Calculated properties

formula  symmetry  theory  result  lab value
pyrite-type PtSb$_{2}$  -  r²SCAN  convex hull distance ΔE$_{hull}$ 0.0 meV per atom; cohesive energy E$_{c}$ 4.12 eV per atom; density of states at the Fermi level 0.04 per eV per atom; bare Sommerfeld coefficient 0.33 mJ/(mol K²); ρ 10.59 g/cm^3; E$_{form}$ (SOC) -0.516 eV per atom  density 10.964 g/cm³ (300 K), formation enthalpy -159.6 kJ/mol, or -0.5514 eV/atom (powder, high-temperature direct synthesis calorimetry)
Ru$_{3}$Ir$_{5}$  I$\bar{4}$m2, #119  r²SCAN  convex hull distance ΔE$_{hull}$ 11 meV per atom; cohesive energy E$_{c}$ 6.85 eV per atom; density of states at the Fermi level 0.88 per eV per atom; bare Sommerfeld coefficient 16.56 mJ/(mol K²); ρ 18.83 g/cm^3; E$_{form}$ (SOC) -0.042 eV per atom  -
LaRh$_{4}$Sn  F$\bar{4}$3m, #216  r²SCAN  convex hull distance ΔE$_{hull}$ 137 meV per atom; cohesive energy E$_{c}$ 5.25 eV per atom; density of states at the Fermi level 0.85 per eV per atom; bare Sommerfeld coefficient 11.94 mJ/(mol K²); ρ 10.37 g/cm^3; E$_{form}$ (SOC) -0.427 eV per atom  -
Zr$_{4}$Ta$_{2}$In$_{3}$N$_{3}$  C2/c, #15  r²SCAN  convex hull distance ΔE$_{hull}$ 94 meV per atom; cohesive energy E$_{c}$ 6.02 eV per atom; density of states at the Fermi level 0.38 per eV per atom; bare Sommerfeld coefficient 10.8 mJ/(mol K²); ρ 9.30 g/cm^3; E$_{form}$ (SOC) -1.001 eV per atom  -
La$_{2}$NiPt$_{3}$As$_{4}$  P$\bar{4}$m2, #115  r²SCAN  convex hull distance ΔE$_{hull}$ 75 meV per atom; cohesive energy E$_{c}$ 5.09 eV per atom; density of states at the Fermi level 0.29 per eV per atom; bare Sommerfeld coefficient 6.8 mJ/(mol K²); ρ 10.53 g/cm^3; E$_{form}$ (SOC) -0.977 eV per atom  -
Cu$_{4}$Zn$_{5}$Si  C2/m, #12  r²SCAN  convex hull distance ΔE$_{hull}$ 89 meV per atom; cohesive energy E$_{c}$ 2.78 eV per atom; density of states at the Fermi level 0.26 per eV per atom; bare Sommerfeld coefficient 6.2 mJ/(mol K²); ρ 7.49 g/cm^3  -
BaPb  Cmcm, #63  r²SCAN  convex hull distance ΔE$_{hull}$ 0.0 meV per atom; cohesive energy E$_{c}$ 3.22 eV per atom; density of states at the Fermi level 0.28 per eV per atom; bare Sommerfeld coefficient 1.30 mJ/(mol K²); ρ 6.85 g/cm^3; E$_{form}$ (SOC) -0.825 eV per atom  formation enthalpy -36 kcal/mol (298 K)
Y$_{2}$CuSn$_{6}$  Cmmm, #65  r²SCAN  convex hull distance ΔE$_{hull}$ 21 meV per atom; cohesive energy E$_{c}$ 3.94 eV per atom; density of states at the Fermi level 0.29 per eV per atom; bare Sommerfeld coefficient 6.03 mJ/(mol K²); ρ 7.12 g/cm^3; E$_{form}$ (SOC) -0.419 eV per atom  -